Simulation summary

1. NaBiTe2 (R-3m): Boltzmann equation in the hybrid HSE06 κC/(κP + κC) at 300 K (phonon BTE, HSE06) 18.60 %, ratio of maximum to minimum directional lattice thermal conductivity at 300 K from the Boltzmann transport equation with HSE06 1.85, HSE06 Boltzmann-transport lattice thermal conductivity κl along the poorest-conducting direction at 300 K 0.57 W m-1 K-1, average fractional linewidth Γ/ω at T = 300 K from the HSE06 phonon BTE 7.20 %, Tr(κph)/3 at 300 K at the HSE06 level 0.886 W m-1 K-1 [measured: NaBiTe2 (alloy, Fm-3m): thermal conductivity = 0.64 W/(m K) (300 K)]
2. delafossite CuGaO2 (R-3m): Boltzmann equation in the hybrid HSE06 κC/(κP + κC) at 300 K (phonon BTE, HSE06) 0.52 %, ratio of maximum to minimum directional lattice thermal conductivity at 300 K from the Boltzmann transport equation with HSE06 1.84, HSE06 Boltzmann-transport lattice thermal conductivity κl along the poorest-conducting direction at 300 K 24.32 W m-1 K-1, average fractional linewidth Γ/ω at T = 300 K from the HSE06 phonon BTE 1.52 %, Tr(κph)/3 at 300 K at the HSE06 level 31.14 W m-1 K-1
3. orthorhombic LiSrBi (Pnma, orthorhombic): Boltzmann equation in the hybrid HSE06 κC/(κP + κC) at 300 K (phonon BTE, HSE06) 3.00 %, ratio of maximum to minimum directional lattice thermal conductivity at 300 K from the Boltzmann transport equation with HSE06 1.63, HSE06 Boltzmann-transport lattice thermal conductivity κl along the poorest-conducting direction at 300 K 1.77 W m-1 K-1, average fractional linewidth Γ/ω at T = 300 K from the HSE06 phonon BTE 2.20 %, Tr(κph)/3 at 300 K at the HSE06 level 2.36 W m-1 K-1
4. monoclinic Sc2GeTe4 (C2/m, monoclinic): Boltzmann equation in the hybrid HSE06 κC/(κP + κC) at 300 K (phonon BTE, HSE06) 21.73 %, ratio of maximum to minimum directional lattice thermal conductivity at 300 K from the Boltzmann transport equation with HSE06 1.33, lowest principal lattice thermal conductivity κ_lat at T = 300 K with the HSE06 hybrid functional 0.79 W m-1 K-1, average fractional linewidth Γ/ω at T = 300 K from the HSE06 phonon BTE 6.48 %, direction-averaged lattice thermal conductivity κ_lat at 300 K from the HSE06 phonon BTE 0.90 W m-1 K-1
5. β-platinum dioxide (Pnnm, orthorhombic): Boltzmann equation in the hybrid HSE06 κC/(κP + κC) at 300 K (phonon BTE, HSE06) 0.17 %, ratio of maximum to minimum directional lattice thermal conductivity at 300 K from the Boltzmann transport equation with HSE06 1.87, HSE06 Boltzmann-transport lattice thermal conductivity κl along the poorest-conducting direction at 300 K 62.41 W m-1 K-1, average fractional linewidth Γ/ω at T = 300 K from the HSE06 phonon BTE 0.38 %, direction-averaged lattice thermal conductivity κ_lat at 300 K from the HSE06 phonon BTE 80.68 W m-1 K-1, isotropically averaged κph for 20 nm grains at 300 K at the HSE06 level 16.32 W m-1 K-1